HSE06 predicts that the (101) surface of GeS (P4/nmm) (ending in Ge over S, from the bulk band edges) has a surface ionisation energy of 4.60 eV. Measurements on GeS (orthorhombic (GeS-type, Pnma)) find a surface ionisation energy of 5.7 eV (photoemission). r2SCAN gives YCoC (P42/mmc) a calculated density of 5.79 g/cc, a formation energy with respect to competing phases of -43 meV atom⁻¹, an energy of cohesion of 5.86 eV per atom and a DOS at the Fermi level of 0.24 per eV per atom. r2SCAN gives MgNi9Sb2 (P4/mmm, No. 123) an average Bader charge of Mg of 1.59 e, an average Bader charge of Ni of -0.25 e and an average Bader charge of Sb of 0.34 e. r2SCAN gives the Co 2p core level of Co2FeSi (Fm-3m, No. 225) (reference: CoTe2, in space group 164) a binding energy with respect to E_F of 779.03 eV, a core-level ΔE_b of 0.97 eV, an initial-state contribution to the core-level shift of 1.05 eV and a screening contribution to ΔE_B of -0.08 eV. r2SCAN gives BaSrTe2 (R3m, No. 160) a lowest ω_opt(Γ) (< 0 if imaginary) of 73.21 cm^-1, an average κ_L at 300 K of 3.458 W/mK, a lattice contribution to the thermal conductivity normal to the c axis at 300 K of 3.357 W/mK, a κ_L along the c axis at 300 K of 3.660 W/mK and a lattice thermal conductivity (κ_xx + κ_yy + κ_zz)/3 at 300 K with one isotope per element of 3.528 W/mK. r2SCAN gives BaSr5Si2O10 (Fmm2) (-2.4% biaxial strain in the (001) plane) a lowest ω_opt(Γ) (< 0 if imaginary) of 46.88 cm^-1, a one-third of the trace of the high-frequency dielectric tensor of 3.323 and a mean long-wavelength refractive index of 1.823. r2SCAN with HSE06 band edges predicts that Li incorporated on the Hg sublattice in Mg2HgCdS4 (I-42m, No. 121) (in the growth that favours it most) has a formation energy in the +1 charge state with the Fermi level at the valence band maximum of 0.81 eV, a formation energy in the 0 charge state with the Fermi level at the valence band maximum of 1.09 eV and a formation energy in the -1 charge state with the Fermi level at the valence band maximum of 1.68 eV. HSE06 gives a (100)-oriented Ba3Zn6Si4TeO20 surface (C2/m, No. 12) (outermost layer 3 O, subsurface BaZn2Te, from the bulk band edges) a CBM depth below vacuum of 2.85 eV. HSE06+BSE predicts that zinc-blende BeS (-2% uniaxial strain along [001]) has a first bright exciton energy E_X of 6.336 eV and a refractive index at 589 nm including excitonic effects of 2.505. r2SCAN predicts that K2MgNpO6 (Fm-3m) has a 450 nm reflectance of 26 %, a 550 nm reflectance of 20 %, a 633 nm reflectance of 17 % and a 650 nm reflectance of 18 %. r2SCAN predicts that U4Ir7Be6 (Im-3m, No. 229) has a calculated density of 15.13 g/cc, a formation energy with respect to competing phases of 168 meV atom⁻¹, an energy of cohesion of 6.04 eV per atom and a DOS at the Fermi level of 0.63 per eV per atom. HSE06 + SOC gives holes in elpasolite Rb2NaAlF6 (Fm-3m) (remark: The holes are so heavy that they may hop rather than move in bands, which the calculation assumes) a peak thermoelectric power factor per relaxation time at 300 K of 22 ×10¹⁰ W/(m K² s), a peak thermoelectric power factor per relaxation time at 600 K of 22 ×10¹⁰ W/(m K² s) and a peak thermoelectric power factor per relaxation time at 900 K of 19 ×10¹⁰ W/(m K² s).